Simulation summary

Tl2SeSO5 (P1), using the Cs2SeSO5 cell parameters | MACE-MPA-0 (machine-learned potential) | lowest optical phonon at the zone centre (negative if imaginary) 19.54 cm⁻¹
K4NiSb2S8 (P-1) | DFT (r2SCAN) | lowest optical phonon at the zone centre (negative if imaginary) 37.30 cm⁻¹
ZrTi2Si2 (P4/mbm) | DFT-PBEsol | lowest optical phonon at the zone centre (negative if imaginary) 119.5 cm⁻¹ | resistivity from phonons at 300 K (in the basal plane) 29.82 μΩ cm | resistivity from phonons at 300 K (along c) 15.54 μΩ cm | electron-phonon coupling constant λ 0.306 | electrons' mean free path at 300 K 5.620 nm
Na5BrI4 (I4/mmm) | DFT-PBEsol | lowest optical phonon at the zone centre (negative if imaginary) 25.18 cm⁻¹ | mean electronic relative permittivity 3.370 | long-wavelength refractive index (mean over directions) 1.836 | birefringence (extraordinary less ordinary index) -0.006
KSrSCl (R3m) | DFT (r2SCAN) | lowest optical phonon at the zone centre (negative if imaginary) 102.5 cm⁻¹ | mean lattice thermal conductivity at 300 K 2.835 W/(m K) | lattice thermal conductivity across the c axis at 300 K 3.447 W/(m K) | lattice thermal conductivity along the c axis at 300 K 1.611 W/(m K) | mean lattice thermal conductivity at 300 K with a single isotope of each element 2.863 W/(m K)
Ag2Cu3Zn (P4/mmm) | hybrid DFT (HSE06) | lowest optical phonon at the zone centre (negative if imaginary) 72.99 cm⁻¹
CdI2-type tin diselenide | rVV10 | lowest optical phonon at the zone centre (negative if imaginary) 117.9 cm⁻¹ | mean lattice thermal conductivity at 300 K 3.840 W/(m K) | lattice thermal conductivity across the c axis at 300 K 5.238 W/(m K) | mean lattice thermal conductivity at 300 K with a single isotope of each element 3.889 W/(m K); vs experiment: thermal conductivity 0.9 W/(m K) (single crystal, along c, 300 K, laser flash), thermal conductivity 6.9 W/(m K) (single crystal, in the basal plane, 300 K, laser flash)
AgCuSb (F-43m) | hybrid DFT (HSE06) | lowest optical phonon at the zone centre (negative if imaginary) 105.2 cm⁻¹
NaIn3P2Te2 (P-4m2), (001) in-plane biaxial strain of -3% | DFT (r2SCAN) | lowest optical phonon at the zone centre (negative if imaginary) 21.05 cm⁻¹
ScGa3Al2N6 (C222) | DFT-PBEsol | lowest optical phonon at the zone centre (negative if imaginary) 169.3 cm⁻¹ | mean electronic relative permittivity 5.715 | long-wavelength refractive index (mean over directions) 2.391
Sr2PtAl (R3m), -2% uniaxial strain along [11-20] | DFT (r2SCAN) | lowest optical phonon at the zone centre (negative if imaginary) 65.22 cm⁻¹
cubic double perovskite strontium aluminum tantalate | hybrid DFT (HSE06) | lowest optical phonon at the zone centre (negative if imaginary) 44.20 cm⁻¹
ZrAuGa2 (P4/mmm) | DFT (r2SCAN) | lowest optical phonon at the zone centre (negative if imaginary) 59.63 cm⁻¹
Ba2GaAl (R3m) | DFT-PBEsol | lowest optical phonon at the zone centre (negative if imaginary) 51.96 cm⁻¹
ScInS2 (P63/mmc), (0001) in-plane biaxial strain of -3% | N12 | lowest optical phonon at the zone centre (negative if imaginary) 27.96 cm⁻¹
In2SnTeO8 (Cmmm), at 4 gigapascals | DFT (r2SCAN) | lowest optical phonon at the zone centre (negative if imaginary) 75.99 cm⁻¹